First-principles data

crystal, space group, functional, V/N [Å3/atom], measured
BaMnSb2, I4/mmm, r2SCAN+rVV10, 30.4, volume = 31.22 Å³/atom (diffraction)
Ag2CuAuI4, I-4, r2SCAN+rVV10, 32.0, -